DFT-r2SCAN run on Be2SnGeP4 (I-4) (remark: signs depend on the cell's orientation) finished: NLO coefficient d14 = 31.4 pm/V, NLO coefficient d31 = -5.47 pm/V
DFT-r2SCAN run on monoclinic Hf15PdO32 (C2, #5) finished: magnetic moment per atom = 0.00 Bohr magnetons per atom
rVV10 run on monoclinic Ti2SSe3 (Pm, #6), +3% uniaxial strain parallel to [100] finished: longest Se–neighbour distance in the first coordination sphere = 2.606 Å, average Poisson strain = -0.276 %
DFT-r2SCAN run on orthorhombic TaInO2 (Pmm2, #25) finished: formation energy = -2.11 eV per atom
DFT-r2SCAN run on tetragonal ZnPt3Ni2(001) slab (P4/mmm, #123), terminated by a half layer of Zn over Pt finished: surface energy per unit area = 1.84 J/m²
r2SCAN+rVV10 run on K(H2S)(SH) (Cmc21) finished: conduction-band mass along the layers = 0.85 m₀, electron density-of-states effective mass = 2.5 m₀, effective density of states for electrons at T = 300 K = 1e+20 cm^-3, energy separation to the next conduction band = 0.00 eV, mh* = 3.2 m₀, in-plane hole mass = 2.2 m₀
r2SCAN with independent particles and HSEsol's gap, at long wavelengths run on tetragonal ThOTe (P4/nmm, #129), gap: own, wavelength: 589, thickness: 500 finished: independent-particle refractive index in the long-wavelength limit = 3.13, Δn(ω→0) in the IPA = 0.207
DFT-r2SCAN run on CaPdPtGa2 (I-4m2) finished: minimum Pd–Ga interatomic distance = 2.50 Å, minimum Pt–Ga interatomic distance = 2.50 Å, minimum Ca–Ga interatomic distance = 3.22 Å
DFT-PBEsol run on hexagonal NaCs2P (P63/mmc, #194) finished: electron effective mass = 0.17 m₀
r2SCAN+D3(BJ) run on monoclinic FeNbSe2 (P21/c, #14) finished: V/N = 20.1 Å³/atom
DFT-r2SCAN run on BaCa2Si3O9 (P-1) finished: Eg (r2SCAN, no SOC) = 5.49 eV
r2SCAN + SOC run on BiO2 (C2/c) finished: electrical conductivity per relaxation time σ/τ of the undoped material at 900 K = 0.00073 ×10¹⁸ per Ω m s
DFT-r2SCAN run on tetragonal PdW3 (P4/nmm, #129) finished: calculated band gap = 0.00 eV
r2SCAN+U run on triclinic Re3FeLa5O16 (P-1, #2) finished: single-crystal elastic constant C24 = 7.4 GPa, single-crystal elastic constant C25 = 7.5 GPa, single-crystal elastic constant C26 = -16.3 GPa, single-crystal elastic constant C34 = 1.5 GPa, single-crystal elastic constant C35 = -9.1 GPa, single-crystal elastic constant C36 = -16.9 GPa
r2SCAN + SOC run on orthorhombic ZrPbF6 (Cmme, #67), electrons in the conduction band finished: maximum power factor per unit relaxation time (PF/τ) at 300 K = 18 ×10¹⁰ W/(m K² s), maximum power factor per unit relaxation time (PF/τ) at 600 K = 29 ×10¹⁰ W/(m K² s), maximum power factor per unit relaxation time (PF/τ) at 900 K = 34 ×10¹⁰ W/(m K² s)
MVS run on TiRh3 (Pm-3m), +3.6% biaxial strain in the (110) plane finished: ⟨vF⟩ = 3.675 10⁵ m/s
DFT-r2SCAN run on orthorhombic GaInBa3Ge2 (Imm2, #44) finished: L* = 72, a* value = 0.00, CIELAB b* = -1, chroma in the CIE L*a*b* colour space = 1
r2SCAN+U run on Ba2LaMoO6 (C2/m) (remark: without LO-TO splitting) finished: highest-frequency Γ mode without LO–TO splitting = 761 1/cm
DFT-r2SCAN run on rhombohedral Ti2CN(0001) slab (R-3m, #166), terminated by a half layer of N over Ti finished: surface energy per unit area = 3.25 J/m²
r2SCAN+U+rVV10 run on C6H4CuN2O10 (C2/c) finished: V/N = 9.6 Å³/atom [lab value: volume = 10.21 Å³/atom (293 K, diffraction)]
DFT-r2SCAN run on LaCuSnS3 (P21/m) finished: modulus of elasticity in shear = 23.9 GPa, E = 61.5 GPa, transverse contraction ratio = 0.29, calculated density = 4.82 g cm⁻³, incompressibility K = 47.6 GPa, universal elastic anisotropy (AU) = 1.7
r2SCAN + SOC run on rhombohedral Sr7SnB6O18 (R-3, #148), p-type conduction (remark: The holes are so heavy that they may hop rather than move in bands, which the calculation assumes) finished: maximum power factor per unit relaxation time (PF/τ) at 300 K = 4.6 ×10¹⁰ W/(m K² s), maximum power factor per unit relaxation time (PF/τ) at 600 K = 5.7 ×10¹⁰ W/(m K² s), maximum power factor per unit relaxation time (PF/τ) at 900 K = 5.7 ×10¹⁰ W/(m K² s)
r2SCAN-L run on tetragonal Al5NbTaTi (P4/mmm, #123) finished: N(E) within ~0.2 eV of EF = 0.333 states/eV per atom
r2SCAN with HSE06 band edges run on Hf2N2S (P-3m1), F on S's site, in the growth that favours it most finished: formation energy at the VBM for charge state +1 = -0.46 eV, formation energy at the VBM for charge state 0 = 1.29 eV